{"formula": "Sr0.114Ba0.886O2", "sg": "I4/mmm", "case": "random alloy", "xc": "r²SCAN", "enthalpy of formation [eV per atom]": -2.08}
{"formula": "Hf₄Zn₃Ga", "sg": "Pmmm, #47", "xc": "r²SCAN", "DOS at EF [per eV per atom]": 0.51}
{"formula": "manganese silicon telluride (Mn₃Si₂Te₆)", "sg": "P3̄1c, #163", "xc": "r2SCAN+rVV10", "EFG tensor eigenvalue Vzz for Si [×10²¹ V/m²]": -2.70, "ηQ(Si)": 0.00, "EFG tensor eigenvalue Vzz for Te [×10²¹ V/m²]": 42.1, "ηQ(Te)": 0.36}
{"formula": "SrNiSn2", "sg": "R-3m", "xc": "r²SCAN", "Sr 4d partial density of states at the Fermi level per eV per Sr atom": 0.35, "Ni 3d partial density of states at the Fermi level per eV per Ni atom": 0.34, "Sn 5s partial density of states at the Fermi level per eV per Sn atom": 0.016, "Sn 5p partial density of states at the Fermi level per eV per Sn atom": 0.29}
{"formula": "ZnGa₂SiS₆", "sg": "P6₃/mcm, #193", "xc": "r2SCAN+rVV10", "enthalpy of formation [eV per atom]": -0.60}
{"formula": "dipalladium silicide (Pd₂Si)", "sg": "Immm, #71", "xc": "HISS", "volume per atom [Å^3/atom]": 13.8, "experimental value": "Pd2Si (P-62m): volume = 13.94 Å³/atom (diffraction)"}
{"formula": "CaPtBi", "sg": "Pnma, #62", "xc": "r²SCAN", "Ca 3d partial density of states at the Fermi level per eV per Ca atom": 0.31, "Pt 5d partial density of states at the Fermi level per eV per Pt atom": 0.29, "Bi 6s partial density of states at the Fermi level per eV per Bi atom": 0.018, "Bi 6p partial density of states at the Fermi level per eV per Bi atom": 0.49}
{"formula": "Nb₃MoSe₂Te₆", "sg": "P3m1, #156", "case": "-1.5% uniaxial deformation along [11̄00], cell otherwise fixed", "xc": "r2SCAN-L", "density of states within about 0.4 eV of the Fermi energy [states/eV per atom]": 0.681}
{"formula": "Bi₈Se₉", "sg": "R3̄m, #166", "xc": "r2SCAN+rVV10", "computed fundamental gap including spin–orbit effects [eV]": 0.00}
{"formula": "Rb3LaPm2O6", "sg": "C2/m", "xc": "r²SCAN", "remark": "4f levels left out", "ΔE_hull [meV/atom]": 1, "theoretical density [g/cm³]": 5.71}
{"formula": "Zr₆RuN", "sg": "P1̄, #2", "xc": "r²SCAN", "plasma energy [eV]": 2.68, "root-mean-square Fermi velocity [×10⁵ m/s]": 3.12, "ρλ [×10⁻¹⁶ Ω m²]": 22.9, "ωp,min [eV]": 2.43, "maximum plasma energy ħω_p [eV]": 3.06, "ρλ product along the best axis [×10⁻¹⁶ Ω m²]": 18.0}
{"formula": "AgBi(SO₄)₂", "sg": "R3̄, #148", "case": "conduction-band electrons", "xc": "r2SCAN + SOC", "maximum power factor divided by relaxation time at 300 K [×10¹⁰ W/(m K² s)]": 3.6, "maximum power factor divided by relaxation time at 600 K [×10¹⁰ W/(m K² s)]": 4.9, "maximum power factor divided by relaxation time at 900 K [×10¹⁰ W/(m K² s)]": 4.4}